{"formula": "Cl1 Cs5 I4", "sg": "Immm", "case": "in the unit cell of Rb5ClI4", "xc": "DFT (r2SCAN)", "remark": "without LO-TO splitting", "highest Γ-point phonon frequency [cm⁻¹]": 146}
{"formula": "Ba4 O5 Pb1", "sg": "I4", "xc": "DFT (PBEsol)", "remark": "without LO-TO splitting", "highest Γ-point phonon frequency [cm⁻¹]": 375}
{"formula": "Al2 Si1 Ti1", "sg": "I4/mmm", "xc": "DFT (r2SCAN)", "remark": "without LO-TO splitting", "highest Γ-point phonon frequency [cm⁻¹]": 396}
{"formula": "O3 Sr2 Zn1", "sg": "C2/c", "xc": "DFT (r2SCAN)", "remark": "without LO-TO splitting", "highest Γ-point phonon frequency [cm⁻¹]": 657}
{"formula": "Al2 Ni1 Ru2", "sg": "I4mm", "xc": "PET-OMat-S (machine-learned potential)", "remark": "without LO-TO splitting", "highest Γ-point phonon frequency [cm⁻¹]": 322}
{"formula": "Ga2 In2 P1 Sb3", "sg": "Cm", "xc": "SevenNet-l3i5 (machine-learned potential)", "remark": "without LO-TO splitting", "highest Γ-point phonon frequency [cm⁻¹]": 320}
{"formula": "Ba3GeO", "sg": "Pnma", "xc": "r²SCAN+rVV10", "remark": "without LO-TO splitting", "highest Γ-point phonon frequency [cm⁻¹]": 306}
{"formula": "MgSnP2O8", "sg": "C2/m", "xc": "SevenNet-0 (machine-learned potential)", "remark": "without LO-TO splitting", "highest Γ-point phonon frequency [cm⁻¹]": 1168}
{"formula": "Al1 Hg1 Sc2", "sg": "Fm-3m", "case": "in the unit cell of Sc2AlIn", "xc": "hybrid DFT (HSE06)", "remark": "without LO-TO splitting", "highest Γ-point phonon frequency [cm⁻¹]": 257}
{"formula": "Ba3 C8 Sr1", "sg": "C2", "xc": "DFT (r2SCAN)", "remark": "without LO-TO splitting", "highest Γ-point phonon frequency [cm⁻¹]": 1903}
{"formula": "Ba2 Bi1 S6 Ta1", "sg": "C2/m", "xc": "r²SCAN+rVV10", "remark": "has imaginary modes; without LO-TO splitting", "highest Γ-point phonon frequency [cm⁻¹]": 415}
{"formula": "La1 O6 Se2", "sg": "C2/c", "xc": "DFT (r2SCAN)", "remark": "has imaginary modes; without LO-TO splitting", "highest Γ-point phonon frequency [cm⁻¹]": 810}
{"formula": "layered lithium chromium oxide", "sg": "R-3m", "case": "+1.6% strain along [0001], no Poisson relaxation", "xc": "rigid-ion Morse (force field)", "remark": "not the ground state; without LO-TO splitting", "highest Γ-point phonon frequency [cm⁻¹]": 766, "expt.": "unstrained LiCrO2 (R-3m): highest zone-centre phonon 589 cm⁻¹ (powder, Raman scattering at ambient conditions)"}
{"formula": "Mg2CuAlSe4", "sg": "I-42m", "xc": "PET-OMAD-S (machine-learned potential)", "remark": "without LO-TO splitting", "highest Γ-point phonon frequency [cm⁻¹]": 341}
{"formula": "Al1 C1 Co2 La2", "sg": "Immm", "xc": "DFT (r2SCAN)", "remark": "without LO-TO splitting", "highest Γ-point phonon frequency [cm⁻¹]": 825}
{"formula": "2H-tungsten disulfide", "sg": "P6_3/mmc", "xc": "r²SCAN+rVV10", "remark": "without LO-TO splitting", "highest Γ-point phonon frequency [cm⁻¹]": 442, "expt.": "highest zone-centre phonon 438.3 cm⁻¹ (powder, 300 K, infrared reflectance)"}
{"formula": "Br8 Hf1 Zr1", "sg": "P2", "xc": "HSE06+D3", "remark": "without LO-TO splitting", "highest Γ-point phonon frequency [cm⁻¹]": 285}
{"formula": "Ga3 Hf1 Rh6 Zr2", "sg": "Immm", "case": "at a pressure of 5 GPa", "xc": "DFT (r2SCAN)", "remark": "without LO-TO splitting", "highest Γ-point phonon frequency [cm⁻¹]": 235}
{"formula": "Co4 Sc3 Zn1", "sg": "R-3m", "xc": "PET-OMat-S (machine-learned potential)", "remark": "without LO-TO splitting", "highest Γ-point phonon frequency [cm⁻¹]": 269}
{"formula": "Fe1 Ir2 Ni1 Ta2 Zn2", "sg": "P-4m2", "xc": "PET-OMat-S (machine-learned potential)", "remark": "without LO-TO splitting", "highest Γ-point phonon frequency [cm⁻¹]": 231}
{"formula": "As1 Hf2 K1 O6", "sg": "Amm2", "xc": "PET-OMat-S (machine-learned potential)", "remark": "without LO-TO splitting", "highest Γ-point phonon frequency [cm⁻¹]": 774}
{"formula": "Zr3Pt3Ge2Si", "sg": "P-62m", "xc": "MACE-MPA-0 (machine-learned potential)", "remark": "without LO-TO splitting", "highest Γ-point phonon frequency [cm⁻¹]": 272}
{"formula": "Co2 Mg3 Y1", "sg": "P6/mmm", "xc": "DFT (PBEsol)", "remark": "without LO-TO splitting", "highest Γ-point phonon frequency [cm⁻¹]": 449}
{"formula": "cubic antiperovskite Ba3SnO", "case": "+3% strain along [001], no Poisson relaxation", "xc": "DFT (PBEsol)", "remark": "without LO-TO splitting", "highest Γ-point phonon frequency [cm⁻¹]": 167}
{"formula": "CaO2 (calcium peroxide)", "sg": "Pna2_1", "xc": "DFT (r2SCAN)", "remark": "without LO-TO splitting", "highest Γ-point phonon frequency [cm⁻¹]": 888}
{"formula": "NiNbVO6", "sg": "C2/m", "xc": "DFT (r2SCAN)", "remark": "without LO-TO splitting", "highest Γ-point phonon frequency [cm⁻¹]": 884}
{"formula": "NiAs-type titanium monoselenide", "sg": "P6_3/mmc", "case": "+2% (11-20) biaxial strain, out-of-plane dimension fixed", "xc": "DFT (PBEsol)", "remark": "without LO-TO splitting", "highest Γ-point phonon frequency [cm⁻¹]": 250}
{"formula": "In6Sb3Te2Se", "sg": "C2/m", "xc": "hybrid DFT (HSE06)", "remark": "without LO-TO splitting", "highest Γ-point phonon frequency [cm⁻¹]": 147}
{"formula": "CO2 (carbon dioxide)", "sg": "R-3m", "xc": "HSE06+D3", "remark": "without LO-TO splitting", "highest Γ-point phonon frequency [cm⁻¹]": 2408, "expt.": "CO2 (alpha-CO2 (cubic), Pa-3): highest zone-centre phonon 2344 cm⁻¹ (film, 65 K, infrared transmission spectroscopy)"}
{"formula": "Cu3 Nb1 Ru3 Ta2 Ti3", "sg": "Cmm2", "xc": "DFT (PBEsol)", "remark": "without LO-TO splitting", "highest Γ-point phonon frequency [cm⁻¹]": 291}
{"formula": "Cl5 O6 Si2 Tb3", "sg": "C2/m", "xc": "DFT (r2SCAN)", "remark": "has imaginary modes; without LO-TO splitting", "highest Γ-point phonon frequency [cm⁻¹]": 1132}
{"formula": "Mg1 Sn1 Te2", "sg": "R-3m", "case": "at a pressure of 2 GPa", "xc": "PET-OMAD-S (machine-learned potential)", "remark": "without LO-TO splitting", "highest Γ-point phonon frequency [cm⁻¹]": 253}